| Element | First ionization potential (eV) |
|---|---|
| copper (Cu) | 7.73 |
| zinc (Zn) | 9.39 |
| gallium (Ga) | 6.00 |
| germanium (Ge) | 7.90 |
| arsenic (As) | 9.79 |
| selenium (Se) | 9.75 |
| bromine (Br) | 11.81 |
| krypton (Kr) | 14.00 |
| rubidium (Rb) | 4.18 |
| strontium (Sr) | 5.69 |